When As2S3 (P21/c) is measured, the band gap is 2.5 eV (monoclinic).
Q: What does PBEsol-1/2 give for orpiment (As2S3) in P21/c (on the r2SCAN+rVV10 structure)?
A: The calculated bandgap is 2.49 eV.

Q: What does HSE give for monoclinic ordered K₀.₅Na₀.₅TlI₂ in P2/m (ε = +3% along [100], all other strain components zero)?
A: The calculated bandgap is 3.58 eV.

Q: What does r²SCAN give for tetragonal CuPt₆Sb in P4/mmm?
A: The unscreened free-carrier plasma energy ħω_p is 4.01 eV, the smallest eigenvalue of the unscreened plasma frequency tensor is 3.86 eV, the lowest-energy plasmon is 20.38 eV, the localised surface plasmon Q factor (−ε_1/ε_2) for 633 nm light is 0.22, the solar-weighted absorptance of an optically thick sample is 35 % and the luminous transmittance of a 10 nm thick film is 14 %.

Q: What does r²SCAN give for Ta3MoCo2 in Fmm2?
A: The λ is 0.608 and the electronic mean free path ℓ at 300 K is 2.664 nm.

Q: What does r2SCAN+U give for monoclinic CrCaP₄O₁₂ in C2/c?
A: The V/N is 13.2 Å3/atom.

Q: What does r2SCAN with HSE06 band edges give for a Li-on-Mg substitution in orthorhombic BiMg₂O₆P in Pnma (4c site (0.41, 0.25, 0.8), most favorable growth conditions for this defect) (remark: further charges may be stable)?
A: The formation energy at the VBM for charge state 0 is 1.55 eV and the formation energy at the VBM for charge state -1 is 2.90 eV.

Q: What does r2SCAN + spin-orbit coupling give for monoclinic MgPTe₃ in C2/m (remark: The undoped crystal's own electrons and holes change the coefficient by 10 μV/K or more up to 10¹⁸ per cm³ at 900 K, and the second set's often at heavier doping and lower temperature too. Those values hang on the gap, and on giving electrons and holes the same relaxation time. r2SCAN usually makes a gap too narrow. HSE06 gives these bands a gap of 1.44 eV)?
A: The Seebeck coefficient α at 600 K without doping is -248 μV/K and the Seebeck coefficient α at 900 K without doping is -229 μV/K.

Q: What does r2SCAN+SOC give for rhombohedral SnLa₂BaO₆ in R3 (+1.5% strain applied along the [0001] axis)?
A: The V/N is 17.0 Å3/atom.

Experimentally, Pd3Cs2S4 (Fmmm) has a = 6.275 Å (diffraction, on the paper's own axes). Experimentally, Pd3Cs2S4 (C2/m) has a density of 5.07 g/cm³ (X-ray).
Task: estimate the r²SCAN result for orthorhombic Pd₃Cs₂S₄ in Fmmm.
Answer: lattice parameter a 6.328 Å, length of lattice vector b 10.71 Å, c-axis length 14.35 Å, density 4.871 g/cm3, average nearest-neighbor distance 2.644 Å and separation of the closest pair of atoms 2.356 Å

Task: estimate the HSE result for monoclinic MnCaF₆ in C2/m.
Answer: calculated smallest valence-to-conduction band separation at the same k-point 5.60 eV

Task: estimate the HSE06 + spin-orbit coupling result for holes in tetragonal In₂Ba₃O₆ in I4/mmm.
Answer: thermoelectric power (TEP) at 300 K with doping of 1e+18 per cubic centimetre 567 μV/K, thermoelectric power (TEP) at 300 K with doping of 1e+19 per cubic centimetre 370 μV/K, thermoelectric power (TEP) at 300 K with doping of 1e+20 per cubic centimetre 178 μV/K and thermoelectric power (TEP) at 300 K with doping of 1e+21 per cubic centimetre 40 μV/K

Task: estimate the r²SCAN result for CuAuS4 in P2/c (at 300 K).
Answer: cubic force at classical thermal amplitudes (% of harmonic) 18, percentage of the inverse lifetime of heat-carrying phonons due to four-phonon collisions 7 and coherences' conductivity κ_C as a percentage of total lattice thermal conductivity 2

Q: What does PBEsol+DMFT give for TiTaMnNi in F-43m (on the lattice of TiTaMnIr)?
A: The largest persistent d-electron local moment in the paramagnet is 0.174 Bohr magnetons, the max. d-shell μ_inst is 1.867 Bohr magnetons and the quasiparticle mass enhancement is 1.279.

Task: estimate the r2SCAN+rVV10 result for monoclinic YNaAt₄ in P2/m.
Answer: n(Y 4d) per atom summed over filled states 1.8, occupied Y 4d band centre relative to the VBM -2.08 eV, n(At 6p) per atom summed over filled states 5.4 and occupied At 6p band centre relative to the VBM -1.49 eV

Q: What does r²SCAN give for orthorhombic In₄Pt₂LaSr in Amm2?
A: The total DOS at the Fermi energy calculated with SOC is 0.56 per eV per atom.

Task: estimate the r2SCAN+rVV10 result for Hg24Zn7ReSe32 in I-42m.
Answer: bulk modulus B_0 56 GPa

Task: estimate the r²SCAN result for monoclinic ScYO₂Se in P2₁/m.
Answer: mean Y Bader volume 13.4 Å³, mean Sc Bader volume 9.8 Å³, mean O Bader volume 13.5 Å³ and mean Se Bader volume 36.0 Å³

Q: What does r2SCAN + spin-orbit coupling give for rhombohedral SnPbTe₂ in R3m (remark: The undoped crystal's own electrons and holes change the coefficient by 10 μV/K or more up to 10¹⁹ per cm³ at 300 K, up to 10²⁰ at 600 K and up to 10²⁰ at 900 K, and the second set's often at heavier doping and lower temperature too. Those values, of which some even have their sign reversed, hang on the gap, and on giving electrons and holes the same relaxation time. r2SCAN usually makes a gap too narrow. HSE06 gives these bands a gap of 0.16 eV)?
A: The σ_aa/τ at zero doping and T = 300 K is 1.1 ×10¹⁸ per Ω m s, the σ_aa/τ at zero doping and T = 600 K is 4.3 ×10¹⁸ per Ω m s, the σ_aa/τ at zero doping and T = 900 K is 9.3 ×10¹⁸ per Ω m s, the σ_cc/τ at zero doping and T = 300 K is 1.2 ×10¹⁸ per Ω m s, the σ_cc/τ at zero doping and T = 600 K is 5.5 ×10¹⁸ per Ω m s and the σ_cc/τ at zero doping and T = 900 K is 13 ×10¹⁸ per Ω m s.

Task: estimate the r2SCAN+rVV10 result for monoclinic LaBaTe₄ in C2/m.
Answer: DOS(E_F) 0.36 per eV per atom

Task: estimate the HSE result for TiGaSi in Cmcm (-2.4% biaxial strain in the (001) plane).
Answer: V/N 14.3 Å3/atom

Task: estimate the r²SCAN result for CsIn(HPO4)2 in P-1.
Answer: mean Cs Bader volume 35.6 Å³, mean In Bader volume 11.3 Å³, mean H Bader volume 1.4 Å³, mean P Bader volume 2.8 Å³ and mean O Bader volume 16.0 Å³

Task: estimate the HSE06 + spin-orbit coupling result for holes in cubic ordered ZnSe₀.₇₅S₀.₂₅ in P4̄3m.
Answer: (S²σ/τ)_max at T = 300 K 7.2 ×10¹⁰ W/(m K² s), (S²σ/τ)_max at T = 600 K 28 ×10¹⁰ W/(m K² s) and (S²σ/τ)_max at T = 900 K 58 ×10¹⁰ W/(m K² s)

Q: What does HSE give for a Zn-on-In substitution in orthorhombic InMgYS₄ in Imma?
A: The E(1+/1-) - E_VBM is 0.55 eV and the E_CBM - E(1+/1-) is 1.17 eV.

Q: What does HSE give for Sr2ZnCdC4N8 in Amm2?
A: The calculated bandgap is 3.92 eV.

Task: estimate the Eliashberg theory (on r2SCAN's linear response, with PBEsol's spin-orbit correction) result for monoclinic In₃Te₄ in C2/m.
Answer: electron–phonon coupling constant times mean square phonon energy (r2SCAN, including any spin–orbit correction) 43 meV² and r2SCAN logarithmically averaged phonon energy ħω_log, with the spin-orbit coupling correction if any 7.2 meV

Q: What does r2SCAN+rVV10 give for tetragonal ordered Sr₀.₅Ca₀.₅SnAs in P4mm?
A: The ρ × λ (worst axis) is 70.5 ×10⁻¹⁶ Ω m².

Task: estimate the r²SCAN result for Ag2Cr2VS6 in C2/m.
Answer: m_h* (∥ b) 1.8 m_0, hole band mass in a direction inclined at 13° to [001] 2.2 m_0 and hole effective mass at 13° from the a* axis 4.6 m_0

Task: estimate the GGA-PBEsol result for tetragonal Pd₂HfAl in P4/mmm.
Answer: V/N 15.6 Å3/atom

Task: estimate the r²SCAN result for amorphous Fe68B23Cr9 (remark: a learned potential made the glass; this method failed its lab check).
Answer: vibrational thermal conductivity at 300 K 0.90 W/m·K

Measurements on unstrained ZnO (P63mc) find a band gap of 3.3 eV (298 K).
Q: What does mTASK give for wurtzite ZnO in P63mc (+4.5% shear strain between [1-100] and [11-20])?
A: The calculated lowest direct bandgap is 2.085 eV.

Task: estimate the r2SCAN+rVV10 result for amorphous As39S61 (remark: a learned potential made the glass).
Answer: harmonic specific heat at 100 K 0.285 kJ/(kg K), harmonic specific heat at 150 K 0.367 kJ/(kg K), harmonic specific heat at 200 K 0.415 kJ/(kg K), harmonic specific heat at 250 K 0.444 kJ/(kg K), harmonic specific heat at 300 K 0.462 kJ/(kg K) and harmonic specific heat at 400 K 0.482 kJ/(kg K)

Q: What does r²SCAN give for Li2B3O4F3 in P212121 (remark: signs depend on the cell's orientation)?
A: The ionic contribution to the electro-optic coefficient r52 is -0.24 pm/V, the ionic contribution to the electro-optic coefficient r63 is -0.21 pm/V and the ionic contribution to the electro-optic coefficient r41 is -0.06 pm/V.